DFT results

Task: estimate the DFT (r2SCAN) result for SrNiIrSn2 (I-4m2).
Answer: V_zz at the Sr nucleus -3.16 ×10²¹ V/m², η of the EFG at Sr 0.00, Sr quadrupolar coupling constant C_Q (absolute value) 23.3 MHz, highest Sr NQR frequency 3.89 MHz, V_zz at the Ni nucleus -4.23 ×10²¹ V/m² and η of the EFG at Ni 0.00

Task: estimate the r2SCAN+rVV10 result for Rh(Ge)⁰ in GaRh2CaGe (I4mm) (periodic cell with 25 atoms).
Answer: DOS within ~0.4 eV of E_F 0.434 states/eV per atom

Q: What does DFT (r2SCAN) give for Rh2LaP2 (P4/nmm)?
A: The V_zz at the La nucleus is -1.19 ×10²¹ V/m², the η of the EFG at La is 0.00, the La quadrupolar coupling constant C_Q (absolute value) is 5.92 MHz and the highest La NQR frequency is 1.27 MHz.

Q: What does r2SCAN+U give for VGaMgO4 (Imma)?
A: The E above hull is 0.0 meV per atom and the theoretical density is 4.82 g cm⁻³.

Q: What does a hybrid's calculation of manganese's light (HSE06 ΔSCF on r2SCAN+U's structure, scaled to measurement) give for Zn3Cs4F10 (Cmce)?
A: The E_em(Mn²⁺) is 2.09 eV.

Q: What does DFT (r2SCAN) give for Zn2La3Ge (P-3m1)?
A: The formation energy is -0.51 eV/atom.

Task: estimate the hybrid DFT (HSE06) result for Mn3Sb2O4I4 (Cmce).
Answer: electronic contribution to the dielectric constant 4.45, refraction index 2.11, birefringence Δn 0.161, sub-gap reflectivity R 0.127 and electronic polarisability 42.3 Å³ per formula unit

Q: What does r2SCAN+rVV10 give for MgCaSrAsP (Cmc2_1)?
A: The square root of the a-axis mean-square displacement of Sr at 298 K is 0.099 Å, the RMS atomic displacement (Sr, b axis, 298 K) is 0.093 Å, the u_rms,∥c(Sr, 298 K) is 0.128 Å, the square root of the a-axis mean-square displacement of Ca at 298 K is 0.095 Å, the RMS atomic displacement (Ca, b axis, 298 K) is 0.106 Å and the u_rms,∥c(Ca, 298 K) is 0.086 Å.

Task: estimate the r2SCAN+rVV10 result for Mg2GeSe4 (I-42m).
Answer: conduction-band density-of-states effective mass 0.76 m₀, N_C (300 K) 1.7e+19 cm⁻³, splitting between the lowest and second-lowest conduction bands 1.39 eV, effective hole mass 2.0 m₀, effective hole mass for density of states calculations 5.3 m₀ and effective DOS N_v (T = 300 K) 3e+20 cm⁻³

Task: estimate the hybrid DFT (HSE06) result for Ti4HfN4 (I4/m).
Answer: computed bandgap energy 0.00 eV

Task: estimate the rMS-RPBEl result for ZnN (F-43m).
Answer: DOS within ~0.2 eV of E_F 0.769 states/eV per atom and mean carrier speed at the Fermi energy 4.586 10⁵ m/s

Task: estimate the r2SCAN+rVV10 result for Cs4HSeBr (I4mm).
Answer: E above hull 41 meV per atom, atomization energy per atom 2.58 eV/atom and theoretical density 4.06 g cm⁻³

Task: estimate the r2SCAN with HSE06 band edges result for Ga(In) in GaInZn3O6 (R3m) (under the most favorable growth conditions for the defect).
Answer: formation energy E_f of the defect with charge 0 for a Fermi level at the top of the valence band 0.47 eV

Task: estimate the DFT (PBEsol) result for Pt2IrY3Mg3 (P-62m).
Answer: DOS within ~0.2 eV of E_F 0.638 states/eV per atom, Voigt–Reuss–Hill shear modulus 31.76 GPa, Hill-averaged Young's modulus 85.65 GPa, elastic constant C11 131.6 GPa, elastic constant C12 72.12 GPa and elastic constant C13 79.01 GPa

Task: estimate the DFT (r2SCAN) result for SnSm2S5 (Pbam) (at 300 kelvin).
Answer: phononic part of the thermal conductivity 3.4 W/(m K), κ_L (isotopically pure) 3.5 W/(m K), lattice thermal conductivity at a crystallite size of 100 nm 2.5 W/(m K), phonon thermal diffusivity D_ph 1.9 mm²/s, isochoric heat capacity Cv 1.77 MJ/(m³ K) and heat-capacity-weighted anharmonic phonon linewidth as a percentage of frequency 1.9

Q: What does DFT (r2SCAN) give for YTi2Pd9 (P4/mmm)?
A: The unscreened Drude ħω_p is 3.21 eV, the smallest eigenvalue of the unscreened plasma frequency tensor is 3.07 eV, the lowest bulk plasmon energy is 9.37 eV, the plasmonic quality factor −ε_1/ε_2 at 633 nm is 0.02, the solar absorptance α_s (opaque) is 41 % and the VLT (10 nm film) is 14 %.

Q: What does DFT-LDA give for ZrScPSe (R3m)?
A: The formation energy is -1.59 eV/atom.

Q: What does rev-vdW-DF2 give for a free-standing 2D crystal of SnZrTe4 (Cmc2_1) (1L)?
A: The VBM depth below vacuum is 4.91 eV.

Task: estimate the DFT (r2SCAN) result for a (010)-oriented surface of ordered Mg0.2Zn0.8Se0.8Te0.2 (Imm2) (t_film = 8.2 Å).
Answer: surface EA 3.52 eV

Task: estimate the PBEsol + spin-orbit coupling result for Sn3NiBa (I4mm).
Answer: energy of the highest-frequency phonon mode 26 meV

Task: estimate the rMS-RPBEl result for LaIr2SnSi (I4mm).
Answer: formation energy -0.79 eV/atom

Task: estimate the DFT (r2SCAN) result for ZnMg2S3 (Cc).
Answer: computed direct band gap 3.60 eV

Q: What does r2SCAN shifted to the HSE06 gap give for Y3BiO7 (P-1)?
A: The refractive index in the long-wavelength limit is 2.05, the electronic contribution to the dielectric constant is 4.18, the n(589 nm) is 2.11, the long-wavelength birefringence is 0.079, the Δn(589 nm) is 0.088 and the reciprocal dispersive power is 19.

Task: estimate the DFT (r2SCAN) result for Ag4Mg2ScLa (R-3m).
Answer: volume-normalized absorption cross section of a small nanosphere in water (400–700 nm) 31 μm²/μm³ and volume-normalized absorption cross section of a small nanosphere in water (700–1350 nm) 6.9 μm²/μm³